Computed values

Ca3YZn4 (P4/mmm) (compare: mixture) was studied in RPBE, where its GGA-RPBE atomic volume equals 25.59 Å3/atom and its RPBE enthalpy of formation ΔHf at 0 K equals -0.268 eV atom⁻¹.
In experiments on Sc3RhC4 (C2/m), the volume is 11.55 Å³/atom (diffraction). the scandium rhodium carbide Sc₃RhC₄ (No. 12) (compare: mixture) was studied in RPBE, where its GGA-RPBE atomic volume equals 11.94 Å3/atom and its RPBE enthalpy of formation ΔHf at 0 K equals -0.453 eV atom⁻¹.
In the lab, LiPt7 (Fm-3m) shows a volume of 14.41 Å³/atom (diffraction). intermetallic LiPt₇ (No. 225) (compare: mixture) was studied in RPBE, where its GGA-RPBE atomic volume equals 15.42 Å3/atom and its RPBE enthalpy of formation ΔHf at 0 K equals -0.252 eV atom⁻¹.